Calculated properties

When KMgAs (P4/nmm, tetragonal) is calculated with LDA, the V/N is 25.4 A^3/atom.
We ran r2SCAN+rVV10 on FePS4 (P21/m, monoclinic) and found that its V/N is 20.4 A^3/atom.
When Al2NbRu3 (P4/mmm, tetragonal) is calculated with PET-OMAD-S (machine-learned potential), the V/N is 14.0 A^3/atom.
When Sb5O7I (P-62c) is calculated with r2SCAN+rVV10, the V/N is 19.3 A^3/atom. Experimentally, Sb5O7I (P21/c) has a volume of 19.20 Å³/atom (diffraction).
We ran r2SCAN+rVV10 on CsTl3Te4 (I422) and found that its V/N is 36.1 A^3/atom.
We ran PBE on H2Zn4AsPO10 (P1, triclinic) and found that its V/N is 11.4 A^3/atom.
We ran r2SCAN+rVV10 on AgSnSbTe3 (Imm2, orthorhombic) and found that its V/N is 29.0 A^3/atom.
When Li2BeSnS4 (I-4, tetragonal) is calculated with r2SCAN, the V/N is 19.8 A^3/atom.
When Sc6Nb2C5 (R-3m) is calculated with r2SCAN+rVV10, the V/N is 15.1 A^3/atom.
We ran HSE06 on Pb4ZrTi3O12 (I4mm, tetragonal) and found that its V/N is 13.8 A^3/atom.
When ordered AlP0.5Sb0.5 (P-4m2, tetragonal) is calculated with SCAN, the V/N is 24.5 A^3/atom.
We ran PET-MAD-S 1.6 (machine-learned potential) on fluorite-type SrCl2 (under biaxial strain of -0.5% in the (110) plane) and found that its V/N is 28.3 A^3/atom. Experimentally, unstrained SrCl2 (Fm-3m) has a volume of 28.23 Å³/atom (diffraction).
We ran r2SCAN on D022 VAl3 (I4/mmm) (at 6 GPa) and found that its V/N is 13.8 A^3/atom.
We ran r2SCAN on NaBiTi2O6 (P4mm, tetragonal) and found that its V/N is 12.6 A^3/atom.
When TlAlMo2O8 (P-3m1, trigonal) is calculated with r2SCAN, the V/N is 16.5 A^3/atom.
When LiTl2AlF6 (P4/mmm, tetragonal) is calculated with r2SCAN, the V/N is 14.0 A^3/atom.
We ran r2SCAN on SrGa2O4 (P21/m, monoclinic) and found that its V/N is 12.6 A^3/atom. When SrGa2O4 (P21/c) is measured, the volume is 14.42 Å³/atom (diffraction).
When SrZrF5 (C2/c, monoclinic) is calculated with r2SCAN, the V/N is 18.1 A^3/atom.
We ran LDA on Li3Cd (Fm-3m) and found that its V/N is 16.2 A^3/atom.
We ran SevenNet-l3i5 (machine-learned potential) on antiperovskite Ni3CdN (under biaxial strain of +1% in the (001) plane) and found that its V/N is 11.5 A^3/atom. In experiments on unstrained Ni3CdN (Pm-3m), the volume is 11.40 Å³/atom (diffraction).
We ran r2SCAN on RuCuAl2 (P4/mmm, tetragonal) and found that its V/N is 13.1 A^3/atom.
We ran PET-OMat-S+D3(BJ) (machine-learned potential) on alpha-BeSO4 and found that its V/N is 11.6 A^3/atom. When it is measured, the volume is 11.59 Å³/atom (diffraction).
We ran r2SCAN+rVV10 on La2Pd2Pb (P4/mbm, tetragonal) and found that its V/N is 24.9 A^3/atom. Measurements on it find a volume of 24.87 Å³/atom (diffraction).
We ran PBE0 on Cs8Hf4AsF21 (P3m1) and found that its V/N is 22.3 A^3/atom.